Formula & Symmetry & System & Functional & Electrical resistivity at 300 K [μΩ-cm] & experiment \\
\hline
DyCuZnGa2 & I4mm & - & DFT (r2SCAN) & 14.8 & - \\
ZrTi$_2$O & Cmmm & - & DFT (r2SCAN) & 28.0 & - \\
La2Rh & Pnnm & - & DFT-PBEsol & 78.8 & - \\
SrPd4Ag & F-43m & - & DFT-PBEsol & 20.3 & - \\
MgZrPdAg & F-43m & - & DFT (r2SCAN) & 38.8 & - \\
AuSb2 & Pa-3 & - & PBEsol + SOC & 24.0 & - \\
YScNi$_4$Ga$_2$ & P-6m2 & - & DFT (r2SCAN) & 20.2 & - \\
Au$_2$AgCu & P4/mmm & - & DFT-PBEsol & 2.7 & - \\
Sc$_8$C$_3$N & R-3m & - & DFT (r2SCAN) & 29.0 & - \\
CuAu$_2$In & P4/mmm & - & DFT-PBEsol & 10.3 & - \\
WMoRu$_4$Ag$_2$ & Amm2 & - & DFT-PBEsol & 62.1 & - \\
Ta3AlC2 & P63/mmc & - & DFT (r2SCAN) & 26.0 & - \\
Ba2MnReO6 & Fm-3m & - & DFT-PBEsol & 100.0 & - \\
ScZrSnN & P6$_3$mc & on the lattice of ScTiSnN & DFT-PBEsol & 14.6 & - \\
Ir$_2$Pt & I4/mmm & - & DFT-PBEsol & 7.5 & - \\
YMg3 & P63/mmc & on the lattice of YAl3 & DFT-PBEsol & 40.1 & - \\
BaPdGe$_3$ & I4mm & - & DFT (r2SCAN) & 22.0 & - \\
NiSi2 & Fm-3m & +2% biaxial strain in the (001) plane, other dimensions held & DFT (r2SCAN) & 11.3 & unstrained NiSi2 (Fm-3m): resistivity = 50 μΩ cm (295 K) \\
Sr$_2$Au$_2$GeSi & P4mm & - & DFT-PBEsol & 81.1 & - \\
YPt5Al2 & I4/mmm & - & DFT (r2SCAN) & 10.0 & - \\
Ta$_2$Ge & I4/mcm & - & DFT (r2SCAN) & 57.0 & Ta2Ge (phase not stated): resistivity = 330 μΩ cm (298 K) \\
Li$_5$Cu$_3$ & P4/mmm & - & DFT-PBEsol & 8.2 & - \\
RuCu4Al3 & P3m1 & - & DFT-PBEsol & 32.4 & - \\